InAlVF6 [P312, no. 149]
functional: r²SCAN+U and HSE06
second-order elastic constant C11: 83.5 GPa
second-order elastic constant C12: 49.5 GPa
second-order elastic constant C13: 26.3 GPa
second-order elastic constant C33: 45.5 GPa
second-order elastic constant C44: 9.9 GPa
second-order elastic constant C15: 3.1 GPa

FeV2O4 [I4_1/a, no. 88], (101) surface, terminated by half a plane of V over Fe
functional: r²SCAN+U
change in distance of the outermost V atoms from the slab midplane on relaxation: -0.04 Å

Ca6ZrO8 [Fm-3m, no. 225]
functional: HSE
calculated lowest direct bandgap: 5.76 eV
calculated E_gap with SO coupling: 5.74 eV

PoGa2S4 [I4/m, no. 87], +2.4% biaxial strain parallel to (001)
functional: GGA-PBEsol
lowest optical phonon frequency at Γ (imaginary shown as negative): 90.85 cm⁻¹
average high-frequency dielectric constant: 7.453
zero-frequency electronic refractive index (directional average): 2.730
linear birefringence (e-ray index minus o-ray index): -0.381

WMoF6 [R-3]
functional: HSE
high-frequency dielectric constant: 2.75
refractive index: 1.66
birefringence: 0.051
optical reflectivity at photon energies below Eg: 0.061
electronic polarizability αe: 10.0 Å³ per formula unit

primitive-mixed CuAu Cu2ZnSnS4
functional: r²SCAN
energy above the hull (EAH): 6 meV per atom
cohesive energy of the solid: 3.61 eV atom⁻¹
volumetric mass density: 4.60 g cm⁻³
spin-orbit-corrected formation energy per atom: -0.569 eV atom⁻¹
experiment: Cu2ZnSnS4 (I-4): density 4.404 g/cm³ (single crystal), formation enthalpy -467.6 kJ/mol

HgIr(PO4)2 [C2/m]
functional: r²SCAN
Js: 0.075 T
degree of spin polarisation at the Fermi energy: -99 %

Sc2ZrNiCu2In3 [Amm2, no. 38]
functional: r²SCAN
Zr quadrupolar coupling constant CQ (absolute value): 9.06 MHz
position of the highest-frequency peak in the zirconium NQR spectrum: 2.63 MHz
electric field gradient (EFG) Vzz at nickel nuclei: 2.69 ×10²¹ V/m²
asymmetry parameter of the electric field gradient at Ni: 0.23
Ni quadrupolar coupling constant CQ (absolute value): 10.6 MHz
position of the highest-frequency peak in the nickel NQR spectrum: 5.32 MHz

RbCaAs [P4/nmm, no. 129]
functional: SCAN
V/N: 34.9 A^3/atom

B19 MoRh
functional: HSE
DOS near EF (about ±0.2 eV): 0.607 states/eV per atom
Fermi velocity averaged over the Fermi surface: 6.324 10⁵ m/s

ErMoO4Cl [C2/m], interstitial H, in the growth that favours it most
functional: r²SCAN with HSE06 band edges
formation energy (charge +1, Fermi level at VBM): -1.11 eV
formation energy (charge 0, Fermi level at VBM): 1.51 eV
formation energy (charge -1, Fermi level at VBM): 4.89 eV

BaCu3Ga [Imma, no. 74]
functional: r²SCAN
V/N: 20.2 A^3/atom

CdHgZnSe3 [Cm, no. 8], (010) surface, slab thickness = 6.3 Å
functional: r²SCAN+SOC
remark: doubtful: it includes the strain energy of another functional's geometry
surface energy per unit area: 0.33 J/m^2

ZrNbAg2Ge4 [P4mm]
functional: r²SCAN
imaginary part of the dielectric constant due to interband transitions at 0.5 eV: 21
imaginary part of the dielectric constant due to interband transitions at 0.75 eV: 36
imaginary part of the dielectric constant due to interband transitions at 1 eV: 38
imaginary part of the dielectric constant due to interband transitions at 1.25 eV: 40
imaginary part of the dielectric constant due to interband transitions at 1.5 eV: 34
imaginary part of the dielectric constant due to interband transitions at 2 eV: 31

Ba2Sc2P2N [I4/mmm, no. 139]
functional: SevenNet-l3i5 (machine-learned potential)
remark: without LO-TO splitting
highest Γ-point phonon frequency: 444 cm⁻¹

CsSi(P2O7)F [P2_1, no. 4], holes
functional: HSE06+SOC
remark: The holes are so heavy that they may hop rather than move in bands, which the calculation assumes
thermoelectric power at 900 K and a carrier density of 1e+18 cm⁻³: 804 uV/K
thermoelectric power at 900 K and a carrier density of 1e+19 cm⁻³: 606 uV/K
thermoelectric power at 900 K and a carrier density of 1e+20 cm⁻³: 407 uV/K
thermoelectric power at 900 K and a carrier density of 1e+21 cm⁻³: 203 uV/K

MgIr2Sn2 [P-3m1, no. 164]
functional: r²SCAN
V/N: 18.8 A^3/atom

MgCoGe2O6 [P-1], at 300 K
functional: r²SCAN+U
frequency ω at which the normalized cumulative κL of 100 nm grains reaches 50%: 95 cm⁻¹
frequency ω at which the normalized cumulative κL of 100 nm grains reaches 90%: 238 cm⁻¹

Pd3Al [P4/mbm, no. 127]
functional: GGA-PBEsol
a-axis length: 5.326 Å
c-axis length: 4.036 Å
volumetric mass density: 10.04 g cm⁻³
average nearest-neighbor distance: 2.546 Å

Ga3AlPAs3 [P3m1], -1% biaxial strain in the (10-10) plane
functional: B3PW91
calculated lowest direct band-gap energy E_dir: 1.982 eV

Mg4HgSeTe4 [I-4]
functional: MACE-MPA-0 (machine-learned potential)
compression modulus: 35 GPa

BaPd2In3 [Cmcm, no. 63]
functional: r²SCAN
compression modulus: 66 GPa

PtHfTeSe6 [P1, no. 1]
functional: r²SCAN+rVV10
E_form: -0.64 eV atom⁻¹

BaPdGe2 [R-3m, no. 166]
functional: r²SCAN
n(Ge 4p) per atom summed over filled states: 3.0
germanium 4p band centre (filled states only, Fermi level at zero): -2.79 eV